DFT results

Calculations on La6NiGe2S14 [P3] with r2SCAN meta-GGA (remark: without LO-TO splitting) yield a highest-frequency Γ mode without LO–TO splitting of 426 cm-1.
As measured, DyZrSb (I4/mmm) has an ordered moment of 4.6 μB (powder, for Dy, 2 K, neutron diffraction). Calculations on DyZrSb [I4/mmm] with r2SCAN+rVV10 (remark: 4f moments left out; the magnetic order is undecided) yield a largest atomic magnetic moment of 0.04 μB, a magnetization of 0.02 T, an abs(P(E_F)) of 6 % and an energy of the lowest non-ferromagnetic order relative to the ferromagnetic state of 0.0 meV per magnetic atom.
With r2SCAN meta-GGA, we obtain for Tl2TcClF5 [I4mm] a zz component of the Tl electric-field-gradient tensor in its principal axis system of -7.99 ×10²¹ V/m², an EFG asymmetry parameter η at the Tl site of 0.05, a zz component of the Tc electric-field-gradient tensor in its principal axis system of 2.69 ×10²¹ V/m², an EFG asymmetry parameter η at the Tc site of 0.00, an unsigned quadrupole coupling constant (QCC) of Tc of 8.40 MHz and a highest nuclear quadrupole resonance frequency of technetium of 1.40 MHz.
With r2SCAN meta-GGA, we obtain for YScS2 [R3m] an interband contribution to ε_2 at 0.5 eV of 32, an interband contribution to ε_2 at 0.75 eV of 53, an interband contribution to ε_2 at 1 eV of 37, an interband contribution to ε_2 at 1.25 eV of 34, an interband contribution to ε_2 at 1.5 eV of 23 and an interband contribution to ε_2 at 2 eV of 6.3.
With r2SCAN meta-GGA, we obtain for CrRhPdPt [P4mm] a V/N of 14.2 A^3/atom.
Calculations on ordered Zr0.25Ti0.75N(110) surface [Pm-3m] (terminated by a half layer of Ti2N2, with ZrTiN2 beneath) with r2SCAN meta-GGA yield a γ_surf of 2.09 J/m^2.
With r2SCAN meta-GGA, we obtain for ordered Mg0.5Zn0.5InF3 [Fm-3m] a stiffness coefficient c11 of 121 GPa, a stiffness coefficient c12 of 61.8 GPa and a stiffness coefficient c44 of 36.2 GPa.
Calculations on schreibersite (Fe2NiP) with r2SCAN meta-GGA yield a total magnetic moment per atom of 1.20 Bohr magnetons per atom.
Calculations on Pd8Cu2Se [Immm] with r2SCAN meta-GGA yield a Drude plasma frequency of 3.66 eV, a Fermi-surface rms average of v_F of 3.68 ×10⁵ m/s, a ρ_0 × λ of 15.2 ×10⁻¹⁶ Ω m², a lowest Drude plasma frequency of 3.42 eV, an ω_p,max of 3.92 eV and an electrical resistivity times electron mean free path (ρ·λ) for transport along the best axis of 14.7 ×10⁻¹⁶ Ω m².
Calculations on electrons in KCuZrSe3 [Cmcm] with r2SCAN + spin-orbit coupling (remark: The undoped crystal's own electrons and holes change the coefficient by 10 μV/K or more up to 10¹⁹ per cm³ at 600 K and up to 10²⁰ at 900 K, and the second set's often at heavier doping and lower temperature too. Those values hang on the gap, and on giving electrons and holes the same relaxation time. r2SCAN usually makes a gap too narrow. HSE06 gives these bands a gap of 0.96 eV) yield a thermoelectric power at 600 K and a carrier density of 1e+18 cm⁻³ of -171 μV/K, a thermoelectric power at 600 K and a carrier density of 1e+19 cm⁻³ of -463 μV/K, a thermoelectric power at 600 K and a carrier density of 1e+20 cm⁻³ of -289 μV/K and a thermoelectric power at 600 K and a carrier density of 1e+21 cm⁻³ of -90 μV/K.
Calculations on F on the O site (F_{O}) in BaWO4-II (site 4e at 0.14 0.75 0.71) with r2SCAN with HSE06 band edges (remark: further charges may be stable) yield a zero-phonon line for hole capture in charge state 0 of 3.82 eV, a d_FC (hole capture, initial charge state 0) of 0.99 eV, a mean energy of the phonons coupled to hole capture by a centre of charge 0 of 72 meV, a lower-bound estimate of the Huang–Rhys parameter S for hole trapping in charge state 0 of 13.7, a classical nonradiative hole-trapping barrier (defect charge 0 before capture) of 2.02 eV and an emission peak energy for radiative hole capture in charge state 0 of 2.83 eV.
With HSE06 hybrid DFT, we obtain for a Cu-site vacancy (V_{Cu}) in Na2Cu4S3 [C2/m] (site 4i at 0.48 0 0.62) a charge-state transition level (−/0) referenced to the VBM of 0.03 eV and a charge-state transition level (−/0) under the CBM of 0.74 eV.
With HSE06 + spin-orbit coupling, we obtain for holes in the valence band of In6S7 [P21/m] a thermoelectric power at 600 K and a carrier density of 1e+18 cm⁻³ of 492 μV/K, a thermoelectric power at 600 K and a carrier density of 1e+19 cm⁻³ of 297 μV/K and a thermoelectric power at 600 K and a carrier density of 1e+20 cm⁻³ of 124 μV/K.
Calculations on a Be interstitial (Be_{i}) in chalcopyrite-type BeSiP2 (in the growth that favours it most) with r2SCAN with HSE06 band edges yield a formation energy (charge +2, Fermi level at VBM) of 0.37 eV, a formation energy (charge +1, Fermi level at VBM) of 1.56 eV, a formation energy (charge 0, Fermi level at VBM) of 3.12 eV and a formation energy (charge -1, Fermi level at VBM) of 5.49 eV.
With PBEsol+DMFT, we obtain for L12 CrPt3 [Pm-3m] (+2.25% biaxial strain in the (110) plane) a largest long-lived d-shell local moment in the paramagnetic state of 3.673 μB and a largest equal-time local magnetic moment of any d shell of 3.884 μB.
With r2SCAN meta-GGA, we obtain for Mn2InCr3Se8 [R-3m] (at 600 K) a frequency at which the normalised accumulated lattice thermal conductivity for 100 nm crystallites reaches 50% of 49 cm-1 and a frequency at which the normalised accumulated lattice thermal conductivity for 100 nm crystallites reaches 90% of 126 cm-1.
With HISS, we obtain for Nb5MnAu4 [P4/mmm] a calculated band-gap energy of 0.00 eV.
Calculations on the 119Sn Mössbauer spectrum of Ir2Zn3Sn2 [P63/mmc] with r2SCAN meta-GGA yield a Sn isomer shift relative to CaSnO3 or SnO2 of 1.63 mm/s, a Sn quadrupole splitting of 0.22 mm/s, a zz component of the Sn electric-field-gradient tensor in its principal axis system of -2.61 ×10²¹ V/m² and an EFG asymmetry parameter η at the Sn site of 0.00.
Calculations on NaInPaCl6 [P-31c] with r2SCAN+rVV10 yield a conduction-band density-of-states effective mass of 18 m_e, a 300 K effective density of conduction-band states N_C of 1.8e+21 per cm³, an energy offset of the next same-spin conduction band of 0.00 eV, a ΔE from CBM to opposite-spin CBM of 0.35 eV, a hole DOS effective mass of 19 m_e and an effective valence band density of states (300 K) of 2.1e+21 per cm³.
As measured, Cr23C6 (Fm-3m) has a band gap of 0 eV (metallic, no gap). Calculations on Cr23C6 [Fm-3m] with vdW-DF2 yield a calculated band-gap energy of 0.00 eV.
With r2SCAN meta-GGA, we obtain for Ti3VPd12 [P4/mmm] a Ti-3d N(E_F) per eV per Ti atom of 0.27, a V-3d N(E_F) per eV per V atom of 0.94 and a Pd-4d N(E_F) per eV per Pd atom of 0.054.
Calculations on Ru on the W site (Ru_{W}) in tungstenite (WS2) [P63/mmc] with r2SCAN+rVV10 with HSE06 band edges yield a charge-state transition level (0/+) referenced to the VBM of 0.48 eV, a charge-state transition level (0/+) under the CBM of 1.09 eV, a charge-state transition level (−/0) referenced to the VBM of 1.36 eV and a charge-state transition level (−/0) under the CBM of 0.22 eV.
With DFT (PBEsol), we obtain for LaAgO3 [Ama2] a calculated lowest direct band-gap energy E_dir of 1.300 eV.
Calculations on AgAl5 [P-3m1] with r2SCAN meta-GGA yield an Ag-4d N(E_F) per eV per Ag atom of 0.054 and an Al-3p N(E_F) per eV per Al atom of 0.27.